formula, symmetry, case, theory, mean atomic volume [A^3/atom], experiment
Nb2ZrSe4Te2, "P-3m1, #164", -, r2SCAN+D3(BJ), 24.8, -
CaMnCl6, "R-3, #148", -, SCAN+rVV10, 23.2, -
Ca2ScPuO6, "P21/c, #14", -, r2SCAN+U, 13.2, -
SrZrF6, Fm-3m, -, r²SCAN, 21.8, -
Fe15Co12Cu2Ga3, "P4/mmm, #123", -, r²SCAN, 11.6, -
Al2B3N5, I-4m2, at 5 GPa, rMS-RPBEl, 7.6, -
Ti3VC2Sb2, "P3m1, #156", -, r²SCAN, 14.5, -
ordered In0.5Ga0.5P0.5Sb0.5, "Cm, #8", -, r²SCAN, 27.1, -
Mg2RhAl, "P4mm, #99", -, r²SCAN, 17.1, -
Co2BiSbO6, "R-3, #148", -, r²SCAN, 13.1, -
Nb3CN2, "Amm2, #38", -, optPBE-vdW, 11.9, -
Cs2UO2Cl4, "C2/m, #12", (010)-plane biaxial strain: +1.5%, GGA-PBEsol, 29.2, "unstrained Cs2UO2Cl4 (C2/m): volume 28.58 Å³/atom (100 K, diffraction)"